Computed values

Calculations on hexagonal vanadium monosulfide [P6$_3$mc, #186] with DFT (r2SCAN) yield an E$_{form}$ of -0.9 eV/atom. As measured, VS (B8, P63/mmc) has a formation enthalpy of -188 kJ/mol (298 K). Calculations on HgPd4F12 [I4/mmm] with DFT (r2SCAN) yield an E$_{form}$ of -1.4 eV/atom. With hybrid DFT (HSE06), we obtain for hexagonal NbNi$_3$ [P6$_3$/mmc, #194] (remark: doubtful: it includes the strain energy of another functional's geometry) an E$_{form}$ of -0.2 eV/atom. In experiments on NbNi3 (Pmmn), the formation enthalpy is -0.33 eV per atom (by calorimetry). Calculations on cubic NbCr$_4$Al [F$\bar{4}$3m, #216] with DFT (r2SCAN) yield an E$_{form}$ of 0.1 eV/atom.